Simulation summary

compound, symmetry, system, method, result, observed
L12 CrPt₃, "Pm3̄m, No. 221", ε_biax = -1.5% in the (001) plane, r²SCAN, mean density of states in a window of roughly ±0.2 eV centred on EF 1.216 states/eV per atom; spin polarization near the Fermi level 50.90 %; maximum spin magnetic moment on a single atom 3.135 μB; elastic strain energy 6.969 meV/atom; half-trace of the in-plane stress tensor (compression negative) -5.356 GPa, "unstrained CrPt3 (Pm-3m): ordered moment 2.22 μB (for Cr, 300 K, ordered alloy)"
gallium orthoarsenate (GaAsO₄), "I4₁md, No. 109", "temperature: 300, bands: hse06, carriers: electrons, doping: 19", r²SCAN's bands fitted to HSE06's (with spin-orbit coupling), input bandgap (HSE06+SOC) 2.39 eV, -
high-temperature hexagonal barium monoaluminate, -, -, r²SCAN, "ratio of bulk to shear moduli (K/G) 2.34; speed of longitudinal sound waves 6.02 km s⁻¹; transverse acoustic velocity 3.14 km s⁻¹; average sound velocity 3.51 km s⁻¹; TD 425 K; κph,min 1.1 W/m·K", "BaAl2O4 (P63): Debye temperature 428 K (polycrystal, calorimetric, relaxation calorimetry)"
Ag₃RuCl₈, "C222, No. 21", -, r²SCAN+rVV10, Ag 4d partial density of states at the Fermi level per eV per Ag atom 0.41; Ru 4d partial density of states at the Fermi level per eV per Ru atom 1.28; Cl 3p partial density of states at the Fermi level per eV per Cl atom 0.28, -
Li3Pd3Al2, R3m, -, r²SCAN, σ_abs/V for a small spherical nanoparticle in water at λ = 400–700 nm 32 μm²/μm³; σ_abs/V for a small spherical nanoparticle in water at λ = 700–1350 nm 2.5 μm²/μm³, -
ordered Ga₀.₂₅Al₀.₇₅As, "P4̄3m, No. 215", "oxygen atom occupying an arsenic lattice site (O_As), in the growth environment that most promotes this defect", r²SCAN with HSE06 band edges, formation energy at the VBM for charge state +1 1.66 eV; formation energy at the VBM for charge state 0 2.93 eV; formation energy at the VBM for charge state -1 4.21 eV, -
caesium dichlorobromide (CsBrCl₂), "P6₃/mmc, No. 194", ε_biax = +3% in the (0001) plane, PBE0, computed band gap 4.74 eV, -
CaTi₂O₄, "Cmcm, No. 63", "zinc atom occupying a titanium lattice site (Zn_Ti), 1 in every 12 substituted", r²SCAN, a-axis lattice constant 3.072 Å; length of lattice vector b 9.720 Å; unit cell dimension c 10.02 Å; average nearest-neighbor distance at the 6-coordinate dopant site 2.099 Å; volumetric strain based on volume per atom 0.035 %, -